DFT results

Sr3GaP3 (Cmce); r2SCAN+rVV10; volume 26.4 Å³/atom; vs measured: volume = 26.57 Å³/atom (200 K, diffraction)
Lu7Te (Cmcm); r2SCAN+rVV10; maximum plasma frequency 3.07 eV; ratio of the largest to the intermediate principal plasma frequency 2.4
MoSeTe (P63mc), at 4 GPa; DFT (LDA); hole conductivity effective mass (directional harmonic mean) 0.996 m0
RbBaSb (P63/mmc); r2SCAN+rVV10; net magnetization 0.00 μ_B/atom
ordered In0.5Al0.5N (R-3m); DFT (PBE); theoretical band gap Eg 1.58 eV; vs measured: In0.5Al0.5N (alloy, wurtzite, P63mc): optical gap = 2.56 eV (film, sputtered on sapphire, degenerate n-type 10^20-10^21 cm-3, Burstein-Moss shifted)
lead metatantalate (PbTa2O6) (P-31m); DFT (PBEsol) (remark: without LO-TO splitting); top zone-centre optical mode 751 1/cm
ordered In0.75Ga0.25Se (Pm), 2D sheet, 2-layer; PBE+D3(BJ); energy of cleavage 0.31 J/m2
delta-AuSn (P63/mmc), biaxially strained by +1.6% in the (11-20) plane; PW91; density of states within about 0.2 eV of the Fermi energy 0.352 states/eV per atom; Fermi velocity averaged over the Fermi surface 11.26 10⁵ m/s; strain-induced change in total energy 2.753 meV/atom; average in-plane stress (tensile positive) 1.204 GPa
AcNiSn2 (Cmcm); DFT (r2SCAN); volume 24.9 Å³/atom
rocksalt neptunium arsenide; r2SCAN+rVV10; net magnetization 1.96 μ_B/atom
KTh2AsSe3 (Cc); DFT (r2SCAN); calculated density 7.28 g/cm³; ΔE vs. competing phases 104 meV/atom; E_coh 5.05 eV/atom
magnesium hexafluorotitanate (MgTiF6) (R-3); hybrid DFT (HSE06); theoretical band gap Eg 7.05 eV